Q: What does r²SCAN give for epsilon-Cu3Sn (Pmmn)?
A: The shear modulus is 45.4 GPa, the Young's modulus is 121 GPa, the Poisson ratio is 0.34, the density is 9.16 g/cm³, the hydrostatic bulk modulus is 123 GPa and the universal anisotropy index is 0.40.
Experiment gives it a shear modulus of 41.69 GPa (293 K, from Young's modulus and Poisson's ratio measured in compression), a Young's modulus of 108.3 GPa (293 K, static compression test), a Poisson's ratio of 0.33 (orthorhombic Cu3Ti type), a density of 8.9 g/cm³ (orthorhombic Cu3Ti type) and a bulk modulus of 113.8 GPa (ultrasonic pulse-echo).